Hydrogen's electron affinity is 0.75 eV. Helium has no positive electron affinity: its atomic anion is unbound. In the gas phase, lithium has an electron affinity of 0.62 eV as a free atom. Beryllium has no positive electron affinity: its atomic anion is unbound. The element boron has an electron affinity of 0.28 eV. Carbon's electron affinity is 1.26 eV.